Computed values

## trilithium vanadate (Li$_{3}$VO$_{4}$) (space group P$\bar{4}$3m)
DSH results
calculated lowest direct bandgap: 7.663 eV
expt.: Li3VO4 (Pmn21): optical gap = 3.87 eV (single crystal, UV-visible transmission edge)

## SrMg2Se3 (space group Immm)
DD-r²SCANH results
calculated lowest direct bandgap: 3.444 eV

## InGa$_{2}$N$_{3}$ (space group P3m1), -1.2% biaxial strain in the (0001) plane
PBEsol+D3(BJ) results
calculated lowest direct bandgap: 0.437 eV

## NaBiTe2 (space group R-3m)
SCAN results
calculated lowest direct bandgap: 1.419 eV

## Na2CuAsS4 (space group I-42m), on the lattice of Na2CuSbS4
GW (G₀W₀@HSE06) results
calculated lowest direct bandgap: 2.494 eV

## Sr$_{2}$AuBiO$_{6}$ (space group C2/m)
DD-PBE0+SOC results
calculated lowest direct bandgap: 3.393 eV

## Cu$_{2}$ZnGa$_{2}$S$_{5}$ (space group Cm), +2.4% biaxial strain in the (010) plane
HSE06 results
calculated lowest direct bandgap: 1.572 eV

## dibarium germanate (Ba$_{2}$GeO$_{4}$) (space group I4/mmm), on the lattice of Ba2SnO4
PBEsol results
calculated lowest direct bandgap: 2.377 eV

## SbAs$_{3}$Se$_{6}$ (space group P2$_{1}$/m)
HSE06+D3 results
calculated lowest direct bandgap: 1.145 eV

## cadmium(II) oxide (CdO) (space group R3m), +1% uniaxial strain along [0001]
HSE06 results
calculated lowest direct bandgap: 1.059 eV
E$_{strain}$: 0.379 meV atom⁻¹
longitudinal stress in uniaxial tension (+) or compression (−): 0.760 GPa
expt.: CdO (Fm-3m): smallest direct gap = 2.29 eV (polycrystal, optical, degenerate n-type, annealed at 1000 C, Burstein shifted, photocurrent spectroscopy)

## Sb₂SSeTe (space group P2₁/m), (010) biaxial strain, ε = +3%
evGW@r²SCAN results
calculated lowest direct bandgap: 0.879 eV

## Sc5AlGaN7 (space group R3m)
r²SCAN results
calculated lowest direct bandgap: 1.443 eV